DFT results

crystal & symmetry & system & theory & result & measured \\
\hline
PdAsSe & P213, #198 & - & PBEsol & lowest zone-center optical phonon frequency (negative if imaginary) 82.05 cm-1; direction-averaged CLTE at 300 K 8.237 ppm/°C; Gruneisen gamma at 300 K 1.338; Cp (300 K) 72.54 J/(mol K); entropy at 298.15 K 102.90 J/(mol K) & - \\
TaNb3P4 & C2 & - & PBEsol & direction-averaged CLTE at 300 K 5.157 ppm/°C; Gruneisen gamma at 300 K 1.384; Cp (300 K) 171.60 J/(mol K); entropy at 298.15 K 174.72 J/(mol K) & - \\
LiScS2 & R-3m, #166 & - & PBEsol, quasi-harmonic to first order, at constant pressure & isobaric heat capacity Cp at 300 K (PBEsol) 92.4 J/(mol K) & - \\
hexagonal PdTe & - & - & PET-OMAD-S (machine-learned potential) & entropy at 298.15 K 87.12 J/(mol K) & standard entropy = 21.42 cal/(mol K) (298.15 K, low-temperature calorimetry) \\
Rb4BeP2 & R-3m, #166 & - & r²SCAN+rVV10, quasi-harmonic to first order, at constant pressure & heat capacity at constant pressure at 300 K (r2SCAN) 165.2 J/(mol K) & - \\
MgS2O7 & C2, #5 & - & PBEsol, harmonic, at constant volume & constant-volume heat capacity at 298 K (PBEsol, harmonic approximation) 159 J/(mol K) & - \\
YRu2Si2 & I4/mmm, #139 & - & PBEsol, harmonic, at constant volume & constant-volume heat capacity at 298 K (PBEsol, harmonic approximation) 109.5 J/(mol K) & - \\
clausthalite (PbSe) & - & - & PBE & direction-averaged CLTE at 300 K 23.59 ppm/°C; Gruneisen gamma at 300 K 2.440; Cp (300 K) 51.78 J/(mol K); entropy at 298.15 K 104.56 J/(mol K) & linear thermal expansion coefficient = 19.4 10⁻⁶/K (298 K), Grüneisen parameter = 2 (powder, 298 K, thermodynamic), heat capacity = 50 J/(mol K) (rock salt, ceramic, 295 K, PPMS calorimetry), standard entropy = 102.5 J/(mol K) (298 K) \\
Sr3CdZn5O9 & Cc, #9 & - & a learned potential, harmonic, on a structure that the potential relaxed and DFT didn't & MLIP ratio of the top to the bottom of the first phonon gap (1 if gapless) 1.05; zero-point energy from a machine-learned potential 54.0 meV atom⁻¹; S_vib (298 K, MLIP) 443 J/(mol K) & - \\
Ba2CoTeO6 & Fm-3m, #225 & - & a learned potential, quasi-harmonic to first order, at constant pressure, on a structure that the potential relaxed and DFT didn't & heat capacity at constant pressure at 300 K by a learned potential 204 J/(mol K) & - \\
Hf4C3N & Pm-3m, #221 & - & PBEsol & direction-averaged CLTE at 300 K 5.587 ppm/°C; Gruneisen gamma at 300 K 1.686; Cp (300 K) 153.76 J/(mol K); entropy at 298.15 K 160.16 J/(mol K) & - \\
layered perovskite Sr2RuO4 & I4/mmm, #139 & double counting: following, kelvin: 600 & PBEsol+DMFT at 600 K, paramagnetic & Eg (DMFT, paramagnetic) 0.0 eV; DMFT mass enhancement 2.2; Sommerfeld constant per formula unit calculated within DMFT 21.1 mJ/(mol K²); maximum single-axis long-lived local moment of the paramagnetic phase from DMFT 1.0 Bohr magnetons; largest instantaneous local magnetic moment along one axis from DMFT 1.79 Bohr magnetons & Sr2RuO4 (K2NiF4-type, I4/mmm): Sommerfeld coefficient = 38.99 mJ/(mol K²) (specific heat) \\
OsS2 & Pnnm, #58 & - & PET-OMAD-S (machine-learned potential) & lowest zone-center optical phonon frequency (negative if imaginary) 130.3 cm-1; direction-averaged CLTE at 300 K 6.300 ppm/°C; Gruneisen gamma at 300 K 1.385; Cp (300 K) 63.63 J/(mol K); entropy at 298.15 K 64.59 J/(mol K) & OsS2 (Pa-3): heat capacity = 14.861 cal/(mol K) (298 K); OsS2 (cubic, Pa-3): standard entropy = 55 J/(mol K) (298 K) \\
Ir3Zn2Ge & P-3m1, #164 & - & PBEsol, quasi-harmonic to first order, at constant pressure, with the electrons' part, if any & isobaric heat capacity Cp at 300 K (PBEsol) 145.8 J/(mol K) & - \\
Ca3Cd2 & P4/mbm, #127 & - & PBEsol, harmonic & PBEsol first phonon gap edge ratio (upper/lower, 1 if gapless) 1; ZPE (PBEsol) 19.6 meV atom⁻¹; PBEsol vibrational entropy S_vib at 298 K 223.0 J/(mol K) & - \\
NaLi2AlH6 & P-3, #147 & - & PBEsol, harmonic & PBEsol first phonon gap edge ratio (upper/lower, 1 if gapless) 1.07; ZPE (PBEsol) 128.0 meV atom⁻¹; PBEsol vibrational entropy S_vib at 298 K 122 J/(mol K); constant-volume heat capacity at 298 K (PBEsol, harmonic approximation) 127 J/(mol K) & - \\
Ti2CN & P4/mmm, #123 & - & PBEsol & lowest zone-center optical phonon frequency (negative if imaginary) 298.3 cm-1; direction-averaged CLTE at 300 K 6.216 ppm/°C; linear thermal expansion coefficient perpendicular to the c axis at 300 K 6.236 ppm/°C; CTE ∥ c at 300 K 6.175 ppm/°C; Gruneisen gamma at 300 K 1.732; Cp (300 K) 71.36 J/(mol K) & TiC0.5N0.5 (alloy, Fm-3m): linear thermal expansion coefficient = 8.8 10⁻⁶/K (298 to 1273 K, high-temperature powder XRD) \\
scheelite-type BaMoO4 & - & - & PET-OMAD-S (machine-learned potential) & lowest zone-center optical phonon frequency (negative if imaginary) 74.23 cm-1; direction-averaged CLTE at 300 K 14.07 ppm/°C; Gruneisen gamma at 300 K 1.271; Cp (300 K) 119.16 J/(mol K); entropy at 298.15 K 153.54 J/(mol K) & linear thermal expansion coefficient = 8.53 10⁻⁶/K (powder, 298 to 1273 K, high-temperature X-ray diffraction), heat capacity = 118.4 J/(mol K) (298.15 K, low-temperature calorimetry), standard entropy = 34.5 cal/(mol K) (298 K) \\
Lu2SnTe4 & C2/c & - & PET-MAD, harmonic, at constant volume, on a structure that the potential relaxed and DFT didn't & harmonic heat capacity at 298 K by a learned potential 171.5 J/(mol K) & - \\
OsSe2 & Pa-3 & - & PET-OMAD-S (machine-learned potential) & lowest zone-center optical phonon frequency (negative if imaginary) 111.6 cm-1; direction-averaged CLTE at 300 K 7.864 ppm/°C; Gruneisen gamma at 300 K 1.704; Cp (300 K) 70.32 J/(mol K); entropy at 298.15 K 88.17 J/(mol K) & - \\
Na3As-type Na3Sb & - & - & PET-OMAD-S (machine-learned potential) & entropy at 298.15 K 169.88 J/(mol K) & standard entropy = 176.2 J/(mol K) (298 K) \\
K2Mo3As3 & P-6m2 & - & a learned potential, quasi-harmonic to first order, at constant pressure, on a structure that the potential relaxed and DFT didn't & heat capacity at constant pressure at 300 K by a learned potential 192.8 J/(mol K) & - \\
YPb3S4 & Pm-3m & - & PBEsol & direction-averaged CLTE at 300 K 19.48 ppm/°C; Gruneisen gamma at 300 K 2.321; Cp (300 K) 203.12 J/(mol K); entropy at 298.15 K 344.00 J/(mol K) & - \\
TlMo3Te3 & P63/m, #176 & - & a learned potential, quasi-harmonic to first order, at constant pressure, on a structure that the potential relaxed and DFT didn't & heat capacity at constant pressure at 300 K by a learned potential 170.1 J/(mol K) & - \\
Be4SeS3 & P-43m, #215 & - & PBEsol & direction-averaged CLTE at 300 K 6.144 ppm/°C; Gruneisen gamma at 300 K 0.820; Cp (300 K) 148.56 J/(mol K); entropy at 298.15 K 133.84 J/(mol K) & - \\
Cu2HgIn3 & Pmma, #51 & - & a learned potential, quasi-harmonic to first order, at constant pressure, on a structure that the potential relaxed and DFT didn't & heat capacity at constant pressure at 300 K by a learned potential 151.2 J/(mol K) & - \\
TlBiTe2 & C2/m, #12 & - & PBEsol & direction-averaged CLTE at 300 K 19.26 ppm/°C; Gruneisen gamma at 300 K 1.644; Cp (300 K) 101.52 J/(mol K); entropy at 298.15 K 219.16 J/(mol K) & - \\
CsNaS & P4/nmm, #129 & element: Na & PBEsol, harmonic & PBEsol first phonon gap edge ratio (upper/lower, 1 if gapless) 1.14; ZPE (PBEsol) 23.5 meV atom⁻¹; PBEsol vibrational entropy S_vib at 298 K 125.4 J/(mol K); PBEsol sodium phonon band center 168 cm-1; Na-sublattice mean force constant with the PBEsol functional 41 N/m; PBEsol rms displacement of Na along one axis at 0 K 0.0703 angstrom & - \\
LaPt3P & P4/nmm & - & a learned potential, quasi-harmonic to first order, at constant pressure, on a structure that the potential relaxed and DFT didn't & heat capacity at constant pressure at 300 K by a learned potential 120.0 J/(mol K) & - \\
LaPb3 & Pm-3m, #221 & pressure: 8 GPa & PET-OMAD-S (machine-learned potential) & lowest zone-center optical phonon frequency (negative if imaginary) 70.59 cm-1; direction-averaged CLTE at 300 K 13.23 ppm/°C; Gruneisen gamma at 300 K 2.116; Cp (300 K) 100.88 J/(mol K); entropy at 298.15 K 202.32 J/(mol K) & LaPb3 (Pm-3m) at ambient pressure: linear thermal expansion coefficient = 17.7 10⁻⁶/K (298 K, thermal expansion measured between 77 and 900 K) \\
CaRh2Ge2 & I4/mmm, #139 & - & PBEsol & lowest zone-center optical phonon frequency (negative if imaginary) 146.0 cm-1; direction-averaged CLTE at 300 K 9.925 ppm/°C; Gruneisen gamma at 300 K 1.557; Cp (300 K) 119.40 J/(mol K); entropy at 298.15 K 158.55 J/(mol K) & - \\
KGe5P7 & Pmc21, #26 & - & a learned potential, harmonic, at constant volume, on a structure that the potential relaxed and DFT didn't & harmonic heat capacity at 298 K by a learned potential 285 J/(mol K) & - \\